Simulation summary

According to hybrid DFT (HSE06), Sr3Nd4O9 (Cc) has a ΔHf of -3.1 eV atom⁻¹.
According to DFT (r2SCAN), Sc3Ni3Al (Cmcm) has a ΔHf of -0.5 eV atom⁻¹.
According to r²SCAN+U, FeMnCoO4 (#91) has a ΔHf of -1.7 eV atom⁻¹.
At the DFT (r2SCAN) level, AlPdY2 (#38) shows a ΔHf of -0.7 eV atom⁻¹.
At the r²SCAN+rVV10 level, RhSiSe3Cl (#12) shows a ΔHf of -0.7 eV atom⁻¹.
At the optB86b-vdW level, CuSn2As3 (Cc) shows a ΔHf of 0.0 eV atom⁻¹.
According to DFT (r2SCAN), SrAlO2F (P1) has a ΔHf of -3.5 eV atom⁻¹.
According to BLYP, kesterite-type ZnCu2GeSe4 has a ΔHf of -0.4 eV atom⁻¹.
According to DFT (PBEsol), ZnBAsO5 (#152) has a ΔHf of -1.6 eV atom⁻¹.
At the WC level, Ag9InSn2 (P-6m2) (remark: doubtful: it includes the strain energy of another functional's geometry) shows a ΔHf of 0.1 eV atom⁻¹.
According to SevenNet-0 (machine-learned potential), Ni4LaCaAs4 (#123) has a ΔHf of -0.8 eV atom⁻¹.
According to DFT (r2SCAN), BaScNpO6 (P-31c) has a ΔHf of -3.2 eV atom⁻¹.
At the DFT (PBE) level, pseudobrookite Ti2MgO5 shows a ΔHf of -3.0 eV atom⁻¹. As measured, it has a formation enthalpy of -2509 kJ/mol, or -3.251 eV/atom (298 K, NIST-JANAF thermochemical tables).
According to DFT (PBEsol), HfTi2Fe3Rh3Ga3 (Imm2) has a ΔHf of -0.7 eV atom⁻¹.
At the DFT (r2SCAN) level, ZnPdSm (#189) shows a ΔHf of -0.7 eV atom⁻¹.
According to DFT (r2SCAN), Ni2La3Si3 (#63) has a ΔHf of -0.7 eV atom⁻¹.